Calculated properties

DFT (PBEsol) predicts that Ba2CaBi2 (#164) has an average volume per atom of 41.4 Å³/atom.

HSE06 hybrid DFT predicts that Pb3Zn2S2Se3 (#160) has an average volume per atom of 25.6 Å³/atom.

r2SCAN+D3(BJ) gives Hf2SnS4Se2 (#8) an average volume per atom of 23.8 Å³/atom.

PET-MAD-S 1.6 (machine-learned potential) predicts that LuNbN2 (P63/mmc) has an average volume per atom of 11.7 Å³/atom.

HSE06 hybrid DFT predicts that Mg4CuZn (#97) has an average volume per atom of 19.1 Å³/atom.

r2SCAN+rVV10 predicts that CuSc2TeO6 (#62) has an average volume per atom of 12.7 Å³/atom.

r2SCAN meta-GGA gives IrCuZn2 (#59) an average volume per atom of 13.1 Å³/atom.

r2SCAN+rVV10 gives Ag3BiBr2Cl6 (C2/m) an average volume per atom of 25.6 Å³/atom.

SevenNet-l3i5 (machine-learned potential) gives Ni5SnP (#123) an average volume per atom of 12.5 Å³/atom.

HSE06 hybrid DFT predicts that AgCuAl (#187) has an average volume per atom of 14.9 Å³/atom.

r2SCAN meta-GGA gives CuMgBeAlS4 (#7) an average volume per atom of 18.3 Å³/atom.

HSE06 hybrid DFT predicts that LaAsO4 (#141) has an average volume per atom of 14.9 Å³/atom.

r2SCAN meta-GGA gives Mn2SnS4 (#65) an average volume per atom of 20.1 Å³/atom.

r2SCAN meta-GGA predicts that ZnTi9S16 (#7) has an average volume per atom of 18.6 Å³/atom.

r2SCAN+rVV10 predicts that Ca2SnI3 (#166) has an average volume per atom of 38.0 Å³/atom.

DFT (PBEsol) gives AlZrZn2 (#38) an average volume per atom of 16.6 Å³/atom.

r2SCAN meta-GGA gives BaAl4GeSi2 (#123) an average volume per atom of 21.6 Å³/atom.

r2SCAN meta-GGA gives Sr3Cu3Zn (#63) an average volume per atom of 24.9 Å³/atom.

r2SCAN meta-GGA gives Ca3WN3 (#176) an average volume per atom of 18.0 Å³/atom.

HSE06 hybrid DFT gives ilmenite ZnSnO3 an average volume per atom of 11.5 Å³/atom.

Experiment gives TiS (P63/mmc) a volume of 15.18 Å³/atom (diffraction). r2SCAN meta-GGA gives TiS (#194) an average volume per atom of 14.8 Å³/atom.

r2SCANh predicts that Cs5AuSn4 (#148) has an average volume per atom of 52.3 Å³/atom.

r2SCAN+rVV10 gives InTa2Se4 (Imm2) an average volume per atom of 24.4 Å³/atom.

r2SCAN meta-GGA gives KLiPO3F·H2O (#14) an average volume per atom of 11.7 Å³/atom.